Computed values

* Ru5Rh2Al7 [P2/m], Sn substituting for Al (site 3 of 4), 1 in 14: HSE06 electronic density of states near the Fermi level (within about 0.4 eV) 0.324 states/eV per atom
* zirconium cobalt germanide (Zr$_4$Co$_7$Ge$_6$) [#229], Al incorporated on the Co sublattice (6-fold site), on 1 of 14 sublattice sites: HSE06 electronic density of states near the Fermi level (within about 0.4 eV) 0.525 states/eV per atom
* cobalt iron silicide (Co$_2$FeSi) [#123]: PBEsol+SOC electronic density of states near the Fermi level (within about 0.4 eV) 0.703 states/eV per atom, maximum site-projected spin moment 2.662 Bohr magnetons, magnitude of the largest atomic orbital magnetic moment 0.052 Bohr magnetons, total energy with respect to the Fm-3m-ordered phase 55.51 meV atom⁻¹; vs experimental value: Co2FeSi (L2_1 full Heusler, Fm-3m): ordered moment 2.6 μB (for Fe, 300 K, XMCD at L2)
* NbNi3 [R-3m]: r²SCAN (remark: doubtful: the average over energy may be far from the value at the Fermi level itself, and can even change the other way) electronic density of states near the Fermi level (within about 0.4 eV) 0.762 states/eV per atom